DFT-PBE gives hexagonal HfCo₃Si₂ (P6/mmm, #191) a cell volume per atom of 12.7 Å³ per atom.

LAK gives frankdicksonite (BaF₂) a cell volume per atom of 20.1 Å³ per atom. When it is measured, the volume is 19.86 Å³/atom (diffraction).